ZrMoN2 in P-6m2 was studied in SevenNet-l3i5 (machine-learned potential), where its lowest optical phonon frequency at Γ (imaginary shown as negative) equals 152.4 cm^-1.
AgHgS in Cmcm was studied in PET-OMAD-S (machine-learned potential), where its lowest optical phonon frequency at Γ (imaginary shown as negative) equals -40.04 cm^-1.
Within PBEsol, CaC2-I (ε_[110] = +1.5%, uniaxial) is found to have a lowest optical phonon frequency at Γ (imaginary shown as negative) of 208.0 cm^-1.
Within PET-OMAD-S (machine-learned potential), YGa2 in P6/mmm (+3.6% biaxial strain in the (0001) plane, other dimensions held) is found to have a lowest optical phonon frequency at Γ (imaginary shown as negative) of -27.53 cm^-1.
D022 TiAl3 in I4/mmm (at 3 gigapascals) was studied in PBE, where its lowest optical phonon frequency at Γ (imaginary shown as negative) equals 202.4 cm^-1.
Within PBEsol, beta-cristobalite SiO2 in I-42d is found to have a lowest optical phonon frequency at Γ (imaginary shown as negative) of 125.1 cm^-1, a directionally averaged lattice thermal conductivity κL at 300 K of 10.44 W/(m K), a lattice thermal conductivity perpendicular to the c axis at 300 K of 10.83 W/(m K), a lattice thermal conductivity in the c direction at 300 K of 9.670 W/(m K) and a mean κ_lat of the monoisotopic crystal at T = 300 K of 10.46 W/(m K). As measured, SiO2 (P3221) has a thermal conductivity of 10.4 W/(m K) (along c, 300 K, TPRC recommended value from measurements). As measured, SiO2 (amorphous, vitreous silica) has a thermal conductivity of 1.38 W/(m K) (298 K). As measured, SiO2 (low quartz, P3121) has a thermal conductivity of 6.2 W/(m K) (single crystal, in the basal plane, 298 K).
BaCaTi2O6 in P4mm (with the lattice vectors of BaSrTi2O6) was studied in PBEsol, where its lowest optical phonon frequency at Γ (imaginary shown as negative) equals -112.2 cm^-1, its average high-frequency dielectric constant equals 6.145, its n_avg (long-wavelength limit, mean over directions) equals 2.479 and its signed birefringence (nε − nω) equals -0.102.
cubic TiH2 was studied in PBE, where its lowest optical phonon frequency at Γ (imaginary shown as negative) equals 1108 cm^-1.
LiI in Cmcm was studied in PBEsol, where its lowest optical phonon frequency at Γ (imaginary shown as negative) equals 43.43 cm^-1.
TiPt2Al in P4mm was studied in PBEsol, where its lowest optical phonon frequency at Γ (imaginary shown as negative) equals 85.40 cm^-1.
Within PET-MAD-S 1.6 (machine-learned potential), Al3P2As in P3m1 is found to have a lowest optical phonon frequency at Γ (imaginary shown as negative) of 80.36 cm^-1.
Within PBEsol, TaTiMo2 in P2/m is found to have a lowest optical phonon frequency at Γ (imaginary shown as negative) of 139.3 cm^-1, an electron-phonon coupling constant λ of 0.807 and a mean free path le of conduction electrons at 300 K of 3.782 nm.
TaW3 in Cmmm was studied in EAM (force field), where its lowest optical phonon frequency at Γ (imaginary shown as negative) equals 78.12 cm^-1.
CdHg5Te6 in Pm was studied in PET-OMat-S (machine-learned potential), where its lowest optical phonon frequency at Γ (imaginary shown as negative) equals 24.38 cm^-1.
CuZn2O3 in I4/mmm was studied in SevenNet-l3i5 (machine-learned potential), where its lowest optical phonon frequency at Γ (imaginary shown as negative) equals 108.8 cm^-1.
Within PET-MAD-S 1.6 (machine-learned potential), AuPd2AgSn2 in P-3m1 is found to have a lowest optical phonon frequency at Γ (imaginary shown as negative) of 32.04 cm^-1.
Within PBEsol, In2GaN3 in P-3m1 (+2% (0001) biaxial strain) is found to have a lowest optical phonon frequency at Γ (imaginary shown as negative) of 75.18 cm^-1.
Within PET-OMat-S+D3(BJ) (machine-learned potential), rock-salt BaS (+1.6% (001) biaxial strain) is found to have a lowest optical phonon frequency at Γ (imaginary shown as negative) of 127.0 cm^-1, a directionally averaged lattice thermal conductivity κL at 300 K of 5.341 W/(m K), a lattice thermal conductivity perpendicular to the c axis at 300 K of 4.928 W/(m K), a lattice thermal conductivity in the c direction at 300 K of 6.168 W/(m K) and a mean κ_lat of the monoisotopic crystal at T = 300 K of 5.367 W/(m K).
Within PET-OMat-S (machine-learned potential), SiTi3N2 in Amm2 is found to have a lowest optical phonon frequency at Γ (imaginary shown as negative) of 72.23 cm^-1.
LiNO3 in R-3c (+0.8% (0001) biaxial strain) was studied in PBEsol, where its lowest optical phonon frequency at Γ (imaginary shown as negative) equals 128.2 cm^-1.
Within LAK, half-Heusler LuPdSb in F-43m is found to have a lowest optical phonon frequency at Γ (imaginary shown as negative) of 134.3 cm^-1.
HfWSi in P3m1 was studied in r2SCAN, where its lowest optical phonon frequency at Γ (imaginary shown as negative) equals 108.9 cm^-1.
TiMo3 in P4/mmm was studied in r2SCAN, where its lowest optical phonon frequency at Γ (imaginary shown as negative) equals 147.2 cm^-1, its e-ph resistivity at 300 K (I ∥ ab) equals 6.949 μΩ cm, its phonon-limited electrical resistivity ρc at 300 K equals 8.684 μΩ cm, its electron-phonon coupling constant λ equals 0.347 and its mean free path le of conduction electrons at 300 K equals 10.30 nm.
Within optB88-vdW, wurtzite MgTe (-0.75% (0001) biaxial strain) is found to have a lowest optical phonon frequency at Γ (imaginary shown as negative) of 47.61 cm^-1.